Values from experiment

BaTm2CuO5 (Pnma, 36 atoms per cell, diffraction) | lab-measured | unit cell volume 478.2 Å³
CsVOF4 (Pnma, Z = 4, diffraction) | lab-measured | unit cell volume 488.1 Å³
Ce7Rh3 (Th7Fe3 type, P63mc, Z = 2) | lab-measured | unit cell volume 554.7 Å³
Na2ZnSiO4 (Pc, 16 atoms per cell, diffraction) | lab-measured | unit cell volume 200.1 Å³
SeO3 (P-421c, 32 atoms per cell, diffraction) | lab-measured | unit cell volume 490.3 Å³
Li2MnP4O12 (Pnma, 76 atoms per cell, 296 K, diffraction) | lab-measured | unit cell volume 883.1 Å³
Fe2VAl (Fm-3m, 16 atoms per cell, polycrystal, 50 K, neutron powder diffraction) | lab-measured | unit cell volume 190.3 Å³
SrPo (Fm-3m, 8 atoms per cell, diffraction) | lab-measured | unit cell volume 313.9 Å³
C5H11Cl2O3V (P-1, Z = 2, 173 K, diffraction) | lab-measured | unit cell volume 455.5 Å³
Hf5P7Pd9 (Amm2, Z = 2, diffraction) | lab-measured | unit cell volume 647.5 Å³
NiMgSb (cubic fluorite-like, F-43m, 12 atoms per cell) | lab-measured | unit cell volume 221.2 Å³
C16H20CuN4O6 (P-1, Z = 1, 293 K, diffraction) | lab-measured | unit cell volume 449.3 Å³
Mn4Nb2O9 (P-3c1, Z = 2, synchrotron powder X-ray diffraction) | lab-measured | unit cell volume 351.5 Å³
EuNiO3 (Pnma, 20 atoms per cell, powder, 300 K, synchrotron X-ray diffraction) | lab-measured | unit cell volume 217.9 Å³
NiAs (NiAs type, P63/mmc, 4 atoms per cell) | lab-measured | unit cell volume 57.27 Å³
FeSn (hexagonal, P6/mmm, 6 atoms per cell) | lab-measured | unit cell volume 108.4 Å³
GdH3 (fcc, Fm-3m, 16 atoms per cell, high-pressure phase, extrapolated to ambient pressure, X-ray diffraction) | lab-measured | unit cell volume 154 Å³
LaN (NaCl type, Fm-3m, 8 atoms per cell) | lab-measured | unit cell volume 149 Å³
KPb2 (C14, P63/mmc, Z = 4, 298 K, X-ray powder diffraction) | lab-measured | unit cell volume 413.3 Å³
C7H12O4 (P-1, Z = 2, 243 K, diffraction) | lab-measured | unit cell volume 401.9 Å³
LaOBr (PbFCl type, P4/nmm, 6 atoms per cell, X-ray diffraction) | lab-measured | unit cell volume 126.8 Å³
FeCu2SnS4 (I-42m, 16 atoms per cell, diffraction) | lab-measured | unit cell volume 319.7 Å³
MnFe2O4 (jacobsite, Fd-3m, Z = 8) | lab-measured | unit cell volume 615.2 Å³
K2IrCl6 (Fm-3m, 36 atoms per cell, powder XRD) | lab-measured | unit cell volume 933.1 Å³
Cs2KYF6 (Fm-3m, 40 atoms per cell, single crystal, 293 K, single-crystal X-ray diffraction) | lab-measured | unit cell volume 845.2 Å³
Ba3ZnTa2O9 (hexagonal perovskite, P-3m1, Z = 1, ceramic, 298 K) | lab-measured | unit cell volume 205.5 Å³
UBe13 (NaZn13 type, Fm-3c, 112 atoms per cell, powder, 100 K, neutron diffraction) | lab-measured | unit cell volume 1077 Å³
Cs3IrN6O12 (Fm-3m, Z = 4, diffraction) | lab-measured | unit cell volume 1394 Å³
Ba2InBiSe5 (Cmc21, Z = 4, 293 K, diffraction) | lab-measured | unit cell volume 1091 Å³
Dy (P63/mmc, 2 atoms per cell) | lab-measured | unit cell volume 63.04 Å³
NdClO (P4/nmm, 6 atoms per cell, diffraction) | lab-measured | unit cell volume 109.5 Å³
FeSe (P63/mmc, 4 atoms per cell, diffraction) | lab-measured | unit cell volume 68.08 Å³